Calculations on In–O–Sn–Zn glass (31.4 at.% In, 59.5 at.% O, 3.2 at.% Sn and 5.9 at.% Zn) with r2SCAN+rVV10 (remark: a learned potential made the glass) yield a specific mass of 6.82 g/cm^3.

Calculations on V_W in scheelite-type barium tungstate (space group I41/a, tetragonal) with r2SCAN with HSE06 band edges yield a no. of unpaired electrons for defect charge -6 of 0.00.

Calculations on Ca4MgSe5 (space group R-3m, rhombohedral) (at 300 K) with r2SCAN+rVV10 yield a cutoff frequency for 50% of the phonon heat transport of 85 cm⁻¹ and a cutoff frequency for 90% of the phonon heat transport of 141 cm⁻¹.

Calculations on YPd6Cu6 (space group Immm, orthorhombic) with DFT-r2SCAN yield a spectral width of the indefinite-permittivity range of 0.00 eV and an average interband ε₂ between 800 and 2500 nm of 31.

With DFT-r2SCAN, we obtain for TbMoO4Cl (space group C2/m, monoclinic) (at 300 K) a third- to second-order force ratio F_3/F_2 in percent at classical thermal displacements of 14, a % of heat-carrying phonon scattering from 4ph processes of 21 and a coherence contribution to lattice thermal conductivity in percent of 16.

Calculations on orthorhombic perovskite strontium zirconate (space group Pnma, orthorhombic) with DFT-r2SCAN yield an elastic stiffness constant C11 of 273 GPa, an elastic stiffness constant C12 of 90.3 GPa, an elastic stiffness constant C13 of 113 GPa, an elastic stiffness constant C22 of 287 GPa, an elastic stiffness constant C23 of 101 GPa and an elastic stiffness constant C33 of 270 GPa.

Calculations on η-AuSn4 (space group Ccce) (+1.6% uniaxial strain along [001]) with PET-OMat-S (machine-learned potential) yield a lowest q = 0 optical phonon frequency ν_opt (minus sign if imaginary) of 25.81 cm⁻¹.

With HSE06 + spin-orbit coupling, we obtain for n-type carriers in HgCd2S3 (space group Cc, monoclinic) a highest power factor normalised by the relaxation time at 300 K of 1.5 ×10¹⁰ W/(m K² s), a highest power factor normalised by the relaxation time at 600 K of 4.1 ×10¹⁰ W/(m K² s) and a highest power factor normalised by the relaxation time at 900 K of 7.3 ×10¹⁰ W/(m K² s).

With DFT-r2SCAN, we obtain for NdRhH6 (space group R-3m, rhombohedral) an average QTAIM atomic volume of Nd of 18.1 Å³, an average QTAIM atomic volume of Rh of 16.6 Å³ and an average QTAIM atomic volume of H of 6.0 Å³.

Calculations on elpasolite-type (NH4)2NaCrF6 with r2SCAN+U yield a highest NQR transition frequency for H of 0.168 MHz, an electric field gradient V_zz at F of 7.69 ×10²¹ V/m² and a η_Q(F) of 0.00.

With DFT-r2SCAN, we obtain for Sr2Pd4Sn3As (space group P-4m2, tetragonal) an average QTAIM atomic volume of Sr of 19.4 Å³, an average QTAIM atomic volume of Pd of 23.3 Å³, an average QTAIM atomic volume of Sn of 23.8 Å³ and an average QTAIM atomic volume of As of 23.2 Å³.

Calculations on Ba2MgReN4 (space group P21/m) (at 600 K) with DFT-r2SCAN (remark: metallic, and in good metals electrons carry most of the heat; the lattice part leaves out scattering by electrons, so may be too high) yield a lattice thermal conductivity of 2.3 W/m-K, a lattice thermal conductivity κ_pure of isotopically pure material of 2.3 W/m-K, a lattice thermal conductivity κ_L for 100 nm grains of 1.7 W/m-K, a thermal diffusivity of the lattice of 1.0 mm²/s, a heat capacity at constant volume (C_v) of 2.28 MJ/(m³ K) and a heat-capacity-weighted anharmonic linewidth-to-frequency ratio in percent of 4.2.

With r2SCAN+U, we obtain for NiSeO2 (space group P1, triclinic) an energy separation to the next valence band of the same spin of 0.47 eV.

With DFT-PBEsol, we obtain for KInS (space group Cmcm, orthorhombic) a lowest q = 0 optical phonon frequency ν_opt (minus sign if imaginary) of 54.93 cm⁻¹.

Calculations on a BaO (100)/KBr (110) stack with r2SCAN+rVV10 yield a work of separation W_sep of 0.309 J m⁻², a minimum atom–atom distance between film and substrate of 2.84 Å and an interfacial dipole energy of -0.562 eV.

Calculations on tin sesquisulfide (space group C2/m, monoclinic) with optB86b-vdW yield a calculated E_g of 0.00 eV. Experimentally, Sn2S3 (Pnma) has a band gap of 1.15 eV (powder, optical measurement).

With DFT-r2SCAN, we obtain for Cr3Co (space group Pm-3n) (on the lattice of Cr3Pd) a mean density of states in a window of roughly ±0.2 eV centred on E_F of 0.830 states/eV per atom, a spin polarization ratio near the Fermi energy of 29.90 % and a largest atomic spin magnetic moment of 1.612 μB.

Calculations on Hf6FeSe2 (space group P-62m, hexagonal) with DFT-r2SCAN yield a unit-cell edge length a of 7.479 Å, a cell parameter along the c axis of 3.459 Å, a volumetric mass density of 12.73 g/cm^3, a ⟨d_NN⟩ of 2.703 Å and an avg. distance from Hf to its 2 NNs of 2.685 Å.

With DFT-r2SCAN, we obtain for RhCuGe (space group P4/nmm, tetragonal) an elastic stiffness constant C11 of 236 GPa, an elastic stiffness constant C12 of 184 GPa, an elastic stiffness constant C13 of 133 GPa, an elastic stiffness constant C33 of 306 GPa, an elastic stiffness constant C44 of 65.0 GPa and an elastic stiffness constant C66 of 99.5 GPa.

With DFT-PBEsol, we obtain for GaAl4Sb5 (space group I-4m2) a transverse sound velocity v_t of the polycrystalline aggregate of 2.558 km s⁻¹ and an elastic Debye temperature θ_D of 275.2 K.

Calculations on ruthenium-99 Mössbauer spectra of Ru2SbTe3 (space group Pm, monoclinic) with DFT-r2SCAN yield a ⟨δ⟩ relative to Ru metal of -0.53 mm/s.

Calculations on HfTi2AgN (space group P4/mmm, tetragonal) with DFT-r2SCAN yield a size of the Ti NMR quadrupolar coupling C_Q of 45.9 MHz, a highest NQR transition frequency for Ti of 9.84 MHz, an electric field gradient V_zz at Ag of 0.48 ×10²¹ V/m², a η_Q(Ag) of 0.00, an electric field gradient V_zz at N of 0.53 ×10²¹ V/m² and a η_Q(N) of 0.00.

Calculations on Zr6C2NSe3 (space group C2/m) with DFT-r2SCAN yield a lightness (L*) of 69, a CIELAB red-green coordinate a* of 5, a b* of 3 and a metric chroma C*_ab of 6.

Calculations on IrNi5 (space group Cmmm) (-2.25% biaxial strain in the (010) plane) with DFT-r2SCAN yield a lowest q = 0 optical phonon frequency ν_opt (minus sign if imaginary) of 143.4 cm⁻¹.